In the lab, unstrained ZnTe (cubic (Td), F-43m) shows an electron mass of 0.12 m_e (single crystal). rSCAN gives zinc-blende ZnTe (-1.5% biaxial strain in the (110) plane, other dimensions held) an electron band mass of 0.12 mₑ.

r2SCAN predicts that LiCa₃Ag₂P₃ (Amm2) has an electron band mass of 0.25 mₑ.

As measured, unstrained ZnO (P63mc) has an electron mass of 0.25 m_e (bare mass, polaron effect removed, cyclotron resonance). PBE predicts that wurtzite ZnO (P63mc) (-0.8% biaxial strain in the (0001) plane) has an electron band mass of 0.15 mₑ.

When CdSe (F-43m) is measured, the electron mass is 0.119 m_e (film, doped, 10.5 nm, 4.2 K, cyclotron resonance). GLLB-SC gives sphalerite-type CdSe an electron band mass of 0.10 mₑ.

SCAN gives ScGaAlN₃ (I4mm) (+3% shear strain between [110] and [001]) (remark: doubtful) an electron band mass of 0.31 mₑ.

rev-vdW-DF2 predicts that BN (P-6m2) has an electron band mass of 0.83 mₑ.

LAK predicts that SrBe₂N₂ (I4/mcm) has an electron band mass of 0.43 mₑ.

In the lab, InP (F-43m) shows an electron mass of 0.077 m_e (at Γ). PBE+D3(BJ) predicts that cubic InP (F-43m) has an electron band mass of 0.05 mₑ.

rev-vdW-DF2 predicts that KLiTe (P4/nmm) (at 1 GPa) has an electron band mass of 0.24 mₑ.

r2SCAN gives K₂PtBr₄ (P4/mmm) (+2% biaxial strain in the (001) plane, other dimensions held) an electron band mass of 0.78 mₑ.

revTPSS predicts that CaZn₂As₂ (P-3m1) (on the lattice of CaZn2P2) has an electron band mass of 0.30 mₑ.

PBE predicts that GeS₂-II (remark: doubtful) has an electron band mass of 0.48 mₑ.